DFT results

Q: What does r2SCAN give for Co$_{22}$B$_6$Sb (Fm-3m, no. 225)?
A: The energy above hull (E$_{hull}$) is 88 meV atom⁻¹, the atomization energy per atom is 4.99 eV/atom, the DOS at the Fermi level is 0.53 per eV per atom, the unrenormalized Sommerfeld coefficient γ$_0$ is 36.2 mJ/(mol K²), the ρ is 8.58 g/cm^3 and the E$_{form}$ (SOC) is -0.037 eV/atom.

Task: estimate the r2SCAN result for Ti$_3$Rh$_2$Ga$_3$ (P-62m, no. 189).
Answer: energy above hull (E$_{hull}$) 73 meV atom⁻¹, atomization energy per atom 4.85 eV/atom, DOS at the Fermi level 0.41 per eV per atom, unrenormalized Sommerfeld coefficient γ$_0$ 7.68 mJ/(mol K²) and ρ 7.47 g/cm^3

Task: estimate the r2SCAN result for La8PtZn2 (C2/m).
Answer: energy above hull (E$_{hull}$) 40 meV atom⁻¹, atomization energy per atom 3.99 eV/atom, DOS at the Fermi level 0.96 per eV per atom, unrenormalized Sommerfeld coefficient γ$_0$ 24.8 mJ/(mol K²), ρ 7.05 g/cm^3 and E$_{form}$ (SOC) -0.342 eV/atom

Task: estimate the PBEsol+DMFT result for GdFeO3-type SRO (SrRuO3).
Answer: electronic specific heat coefficient 31.990 mJ/(mol K²)
When it is measured, the Sommerfeld coefficient is 30 mJ/(mol K²) (from 1 to 7 K, by relaxation calorimetry, on a polycrystal).

Task: estimate the r²SCAN, harmonic, at constant volume result for Sc6MoO12 (R-3).
Answer: harmonic phonon specific heat C$_{ph}$ at 298 K using the r2SCAN functional 357 J/(mol K)

Q: What does r²SCAN+rVV10 give for amorphous Ta59Al18Zr18Si5 oxide (remark: a learned potential made the glass)?
A: The S$_{vib}$(300 K) is 2.26 k_B per atom and the ZPE is 75.7 meV atom⁻¹.

Task: estimate the PBEsol+DMFT result for the (10-11) surface of hcp Ni (P63/mmc) (5.6 Å film).
Answer: electronic specific heat coefficient 35.69 mJ/(mol K²)

Task: estimate the r²SCAN+rVV10, harmonic result for ScTe5 (Cmcm).
Answer: upper bound over lower bound of the lowest forbidden phonon frequency range (DFT-r2SCAN, 1 if there is none) 1.15, zero-point energy E$_{ZP}$ from r2SCAN phonons 20.1 meV atom⁻¹ and r²SCAN-calculated S$_{vib}$ at 298 K 271.8 J/(mol K)

Q: What does r2SCAN give for AgCrTeF$_2$ (P4/mmm, no. 123)?
A: The vibrational contribution to the entropy at 50 K is 26.0 J/(mol K), the vibrational contribution to the entropy at 100 K is 65.5 J/(mol K), the vibrational contribution to the entropy at 200 K is 127.5 J/(mol K), the vibrational contribution to the entropy at 298 K is 171.0 J/(mol K), the vibrational contribution to the entropy at 600 K is 254.0 J/(mol K) and the vibrational contribution to the entropy at 1000 K is 316.5 J/(mol K).

Task: estimate the PBEsol+DMFT result for Sc$_4$IrRh$_3$Pt$_4$Zn$_4$ (P-43m, no. 215).
Answer: electronic specific heat coefficient 14.93 mJ/(mol K²)

Task: estimate the r2SCAN result for LaNiIn (C2/m, no. 12).
Answer: energy above hull (E$_{hull}$) 0.0 meV atom⁻¹, atomization energy per atom 4.20 eV/atom, DOS at the Fermi level 0.53 per eV per atom, unrenormalized Sommerfeld coefficient γ$_0$ 3.72 mJ/(mol K²) and ρ 7.57 g/cm^3

Q: What does PBEsol+DMFT give for Rh$_6$CoPt (Cmmm, no. 65)?
A: The electronic specific heat coefficient is 50.200 mJ/(mol K²).

Q: What does PBEsol+DMFT give for TiCo$_4$Ge$_3$ (I4/mmm, no. 139)?
A: The electronic specific heat coefficient is 47.872 mJ/(mol K²).

Task: estimate the r2SCAN result for Zr$_3$PdPt$_2$ZnAl$_2$ (Amm2, no. 38).
Answer: energy above hull (E$_{hull}$) 0.0 meV atom⁻¹, atomization energy per atom 5.55 eV/atom, DOS at the Fermi level 0.51 per eV per atom, unrenormalized Sommerfeld coefficient γ$_0$ 10.80 mJ/(mol K²), ρ 9.34 g/cm^3 and E$_{form}$ (SOC) -0.973 eV/atom

Task: estimate the PBEsol+DMFT result for B19 TiAu(100) (Pmma, no. 51) (4.6 Å film).
Answer: electronic specific heat coefficient 19.410 mJ/(mol K²)

Q: What does r2SCAN give for Y8Al3Ge9 (C2/m)?
A: The energy above hull (E$_{hull}$) is 12 meV atom⁻¹, the atomization energy per atom is 4.75 eV/atom, the DOS at the Fermi level is 0.43 per eV per atom, the unrenormalized Sommerfeld coefficient γ$_0$ is 20.4 mJ/(mol K²) and the ρ is 5.60 g/cm^3.

Task: estimate the r2SCAN result for RuRh5Al6 (Immm).
Answer: energy above hull (E$_{hull}$) 0.0 meV atom⁻¹, atomization energy per atom 5.72 eV/atom, DOS at the Fermi level 0.15 per eV per atom, unrenormalized Sommerfeld coefficient γ$_0$ 4.1 mJ/(mol K²) and ρ 8.17 g/cm^3

Q: What does r2SCAN give for La$_4$RhGe$_3$ (Pmm2, no. 25)?
A: The energy above hull (E$_{hull}$) is 101 meV atom⁻¹, the atomization energy per atom is 4.97 eV/atom, the DOS at the Fermi level is 0.68 per eV per atom, the unrenormalized Sommerfeld coefficient γ$_0$ is 12.80 mJ/(mol K²) and the ρ is 6.95 g/cm^3.

Task: estimate the r2SCAN result for Ca6NbO8 (Fm-3m).
Answer: heat capacity at 50 K and constant volume 27 J/(mol K), heat capacity at 100 K and constant volume 117 J/(mol K), heat capacity at 200 K and constant volume 253 J/(mol K), heat capacity at 298 K and constant volume 309 J/(mol K), heat capacity at 600 K and constant volume 356 J/(mol K) and heat capacity at 1000 K and constant volume 368 J/(mol K)

Task: estimate the r2SCAN result for Mg$_{16}$Al$_{12}$Ge (R3m, no. 160).
Answer: energy above hull (E$_{hull}$) 48 meV atom⁻¹, atomization energy per atom 2.57 eV/atom, DOS at the Fermi level 0.34 per eV per atom, unrenormalized Sommerfeld coefficient γ$_0$ 23.5 mJ/(mol K²) and ρ 2.29 g/cm^3

Task: estimate the r2SCAN result for Ti$_2$FePdPt$_2$Al$_2$ (P-4m2, no. 115).
Answer: energy above hull (E$_{hull}$) 0.0 meV atom⁻¹, atomization energy per atom 5.45 eV/atom, DOS at the Fermi level 0.49 per eV per atom, unrenormalized Sommerfeld coefficient γ$_0$ 9.28 mJ/(mol K²), ρ 10.05 g/cm^3 and E$_{form}$ (SOC) -0.856 eV/atom

Task: estimate the r2SCAN result for CuZn.
Answer: relative formation volume -3.83 %, formation energy (E$_{form}$) -20.86 kJ/mol, energy relative to competing phases -1.36 kJ/mol, Young's modulus 101.100 GPa, incompressibility 134.5 GPa and modulus of rigidity 36.8 GPa

Q: What does PBEsol+DMFT give for Co$_3$Ni$_8$(100) (C2/m, no. 12) (7.5 Å film)?
A: The electronic specific heat coefficient is 307.9 mJ/(mol K²).

Task: estimate the r²SCAN, harmonic, at constant volume result for TiNiRh2 (P42/mmc).
Answer: harmonic phonon specific heat C$_{ph}$ at 298 K using the r2SCAN functional 92.8 J/(mol K)

Task: estimate the PBEsol+DMFT result for TaNbPt$_2$S$_6$Se$_2$ (Cm, no. 8) (-4.5% biaxial strain in the (001) plane).
Answer: electronic specific heat coefficient 13.56 mJ/(mol K²)

Task: estimate the PBEsol+DMFT at 600 K with a fixed double counting result for Y2Ni2Ga7Ge (I4mm).
Answer: relative DMFT spectral weight of the magnetic ions at the poorer gap edge (taken as 0 for no gap or a gap set by a wide band) 0.00 % and electronic heat capacity coefficient by DMFT 11.3 mJ/(mol K²)

Q: What does PBEsol+DMFT give for CaMgCoGa$_2$ (P4/mmm, no. 123)?
A: The electronic specific heat coefficient is 11.560 mJ/(mol K²).

Task: estimate the r2SCAN result for CoRh$_3$Pt (Cmcm, no. 63).
Answer: energy above hull (E$_{hull}$) 52 meV atom⁻¹, atomization energy per atom 5.35 eV/atom, DOS at the Fermi level 1.28 per eV per atom, unrenormalized Sommerfeld coefficient γ$_0$ 15.05 mJ/(mol K²), ρ 13.73 g/cm^3 and E$_{form}$ (SOC) -0.006 eV/atom

Q: What does r²SCAN+rVV10 give for rock-salt rubidium bromide (RbBr) (Fm-3m, no. 225)?
A: The heat capacity at 50 K and constant volume is 34.4 J/(mol K), the heat capacity at 100 K and constant volume is 45.0 J/(mol K), the heat capacity at 200 K and constant volume is 48.6 J/(mol K), the heat capacity at 298 K and constant volume is 49.4 J/(mol K), the heat capacity at 600 K and constant volume is 49.8 J/(mol K) and the heat capacity at 1000 K and constant volume is 49.8 J/(mol K).
Experiment gives it a heat capacity of 12.7 cal/(mol K) (298 K).

Q: What does r²SCAN+rVV10 give for antimony trisulfide (Sb2S3) (C2/m, no. 12)?
A: The heat capacity at 50 K and constant volume is 41.5 J/(mol K), the heat capacity at 100 K and constant volume is 77.0 J/(mol K), the heat capacity at 200 K and constant volume is 107.0 J/(mol K), the heat capacity at 298 K and constant volume is 116.0 J/(mol K), the heat capacity at 600 K and constant volume is 122.5 J/(mol K) and the heat capacity at 1000 K and constant volume is 124.0 J/(mol K).
When Sb2S3 (phase not stated) is measured, the heat capacity is 121 J/(mol K) (277 to 319 K, crystalline, prepared from fused elements, mean over range).

Q: What does PET-OMAD-S (machine-learned potential) give for PtAu$_3$ (P4/mmm, no. 123)?
A: The lowest zone-center optical phonon frequency (negative if imaginary) is 59.42 1/cm, the mean linear expansion coefficient α at room temperature is 13.93 10⁻⁶/K, the Grüneisen coefficient at a temperature of 300 K is 3.132, the heat capacity C$_p$ at room temperature is 101.52 J/(mol K) and the entropy at 298.15 K is 181.24 J/(mol K).

Task: estimate the r²SCAN+rVV10 result for KCr5Te8 (C2/m).
Answer: energy above hull (E$_{hull}$) 0.0 meV atom⁻¹, atomization energy per atom 3.40 eV/atom, DOS at the Fermi level 0.25 per eV per atom, unrenormalized Sommerfeld coefficient γ$_0$ 8.1 mJ/(mol K²), ρ 5.82 g/cm^3 and E$_{form}$ (SOC) -0.556 eV/atom